DFT results

DFT (r2SCAN) predicts that MgNi3InSe2 (space group R-3m, no. 166) has a formation energy from the elements of -0.46 eV atom⁻¹.

HSE06+D3 predicts that LaHgI5 (space group Cm, no. 8) has a formation energy from the elements of -1.11 eV atom⁻¹.

DFT (r2SCAN) gives Fe3O5 (space group C2/c) a net spin moment of 0.00 Bohr magnetons per atom.

DFT (PBEsol) predicts that CaBe2P2 (space group P-3m1) has a lowest ω_opt(Γ) (< 0 if imaginary) of 139.7 cm⁻¹, an isotropic average of the lattice thermal conductivity tensor at room temperature of 24.17 W/mK, a lattice thermal conductivity perpendicular to the c axis at room temperature of 27.89 W/mK, a lattice thermal conductivity in the c direction at room temperature of 16.73 W/mK and an average κL at room temperature (isotopically pure) of 24.87 W/mK.

r²SCAN, averaged at 300 K gives La2ZnO4 (space group I4/mmm, no. 139) an average hole effective mass of 0.71 mₑ.

DFT (PBEsol) gives Hf2CP (space group P-3m1, no. 164) a resistivity ρ at 300 K of 84.0 μΩ cm.

optB86b-vdW gives InGeBr3 (space group R-3, no. 148) a calculated density of 4.30 g/cm3 and an E_hull (compound itself excluded from the hull) of 71 meV atom⁻¹.

DFT (r2SCAN) gives Ti (space group Fm-3m, no. 225) a λe-ph of 1.122 and an electronic MFP λe (T = 300 K) of 1.704 nm. Experimentally, Ti (hcp, P63/mmc) has an electron–phonon coupling constant of 0.38.

r²SCAN+U gives Mn2FeReO8 (space group P2, no. 3) a net spin moment of 0.25 Bohr magnetons per atom.

DFT (r2SCAN) gives V3B4 (space group P-4m2, no. 115) a volume per atom of 8.4 Å³ per atom. When V3B4 (Immm) is measured, the volume is 8.52 Å³/atom (diffraction).

DFT (r2SCAN) predicts that PaReO6 (space group R-3, no. 148) (remark: without LO-TO splitting) has a highest Γ-point phonon frequency of 960 cm⁻¹.

r²SCAN+rVV10 gives LiMg2CoO4 (space group Cmmm, no. 65) a calculated density of 4.33 g/cm3, an E_hull (compound itself excluded from the hull) of 10 meV atom⁻¹ and a cohesive energy (E_coh) of 5.11 eV atom⁻¹.

PET-OMat-S (machine-learned potential) gives Ti2AgAl (space group I4/mmm) a lowest ω_opt(Γ) (< 0 if imaginary) of 150.2 cm⁻¹.

hybrid DFT (HSE06) gives LiBiSe2 (space group Fdd2, no. 43) a theoretical band gap of 0.96 eV.

r²SCAN+rVV10 gives CaHg2Sb (space group Cmcm) a net spin moment of 0.00 Bohr magnetons per atom.

DFT (PBE) gives Sr2Pd2In (space group C2/c, no. 15) (-0.8% uniaxial strain along [001]) a theoretical band gap of 0.00 eV.